In2S3 (indium sulfide) in P21/m, no. 11
functional: r²SCAN
modulus of elasticity in shear: 10.2 GPa
elastic modulus: 27.3 GPa
Poisson coefficient: 0.34
ρ: 4.26 g/cm³
bulk modulus of elasticity: 24.8 GPa
universal elastic anisotropy (A_U): 15
lab value: In2S3 (I41/amd): bulk modulus = 63 GPa (powder, high-pressure X-ray diffraction); In2S3 (β, I41/amd): density = 4.61 g/cm³

Al5O3N3 in Pmm2, no. 25, T = 300 K
functional: r²SCAN
lattice thermal conductivity (κ_l) along [100]: 140 W m⁻¹ K⁻¹
lattice thermal conductivity κ_l in the b direction: 36 W m⁻¹ K⁻¹
lattice thermal conductivity along [001]: 65 W m⁻¹ K⁻¹